Computed values

HSE06 predicts that NaTlAg2Cl6 (space group R3) has a calculated VBM–CBM gap of 2.06 eV.
Experiment gives Br6Rb2Te (Fm-3m) an optical gap of 2.0 eV (300 K, diffuse reflectance). LDA predicts that vacancy-ordered double perovskite Br6Rb2Te (space group #225) has a calculated VBM–CBM gap of 1.56 eV.
HSE06 predicts that CsI3LiRb (space group #63) has a calculated VBM–CBM gap of 4.77 eV.
Experiment gives MnO3Sr (4H hexagonal perovskite, P63/mmc) a band gap of 2.5 eV (film, UV-Vis transmission). r2SCAN+U gives MnO3Sr (space group #15) a calculated VBM–CBM gap of 2.83 eV.
HSE06 predicts that In3K2 (space group #139) has a calculated VBM–CBM gap of 0.48 eV.
HSE06 predicts that AtBiCaO2 (space group #107) has a calculated VBM–CBM gap of 1.88 eV.
DD-r2SCANH gives alpha-CF4 (space group C2/c) (at 3 GPa) a calculated VBM–CBM gap of 17.39 eV.
HSE06 gives AlCo4Nb (space group #216) a calculated VBM–CBM gap of 0.00 eV.
GW (G₀W₀@r2SCAN) predicts that AgF6Ti (space group #2) has a calculated VBM–CBM gap of 3.52 eV.
r2SCAN+rVV10 gives Ca2GeI6 (space group #162) a calculated VBM–CBM gap of 3.28 eV.
r²SCAN gives AgCa2S4Sb (space group #42) a calculated VBM–CBM gap of 1.16 eV.
HSE06 predicts that TlIrCl6 (space group C2) has a calculated VBM–CBM gap of 2.17 eV.
When ErMnO3 (hexagonal, P63cm) is measured, the band gap is 1.6 eV (approximate value). HSE06 predicts that perovskite ErMnO3 (remark: 4f levels left out) has a calculated VBM–CBM gap of 1.94 eV.
In experiments on AgCd2GaSe4 (phase not stated), the band gap is 1.7 eV (293 K, approximate value). HSE06 gives AgCd2GaSe4 (space group I-4) a calculated VBM–CBM gap of 1.28 eV.
HSE06 predicts that Ba2O4Th (space group #55) has a calculated VBM–CBM gap of 4.54 eV.
HSE06 gives Br2Cl4K2Pd (space group #139) a calculated VBM–CBM gap of 1.57 eV.
HSE06 gives AuCoS2 (space group #194) a calculated VBM–CBM gap of 1.23 eV.
In the lab, As2CdSi (I-42d) shows a band gap of 1.6 eV. G₀W₀@r2SCAN predicts that chalcopyrite As2CdSi (on the r2SCAN structure) has a calculated VBM–CBM gap of 1.49 eV.
HSE06 predicts that C32H30S2 (space group P-1) has a calculated VBM–CBM gap of 2.82 eV.
HSE06 gives Al4As6In4NP (space group #121) a calculated VBM–CBM gap of 1.02 eV.
HSE06 predicts that AcAlSeO6 (space group P312) has a calculated VBM–CBM gap of 4.57 eV.
HSE06 predicts that ErAs (space group Fm-3m) (remark: 4f levels left out) has a calculated VBM–CBM gap of 0.00 eV.
HSE06 gives RbMnUS3 (space group Cmcm) a calculated VBM–CBM gap of 0.00 eV.
HSE06 predicts that Ca2O6OsRu (space group #11) has a calculated VBM–CBM gap of 0.32 eV.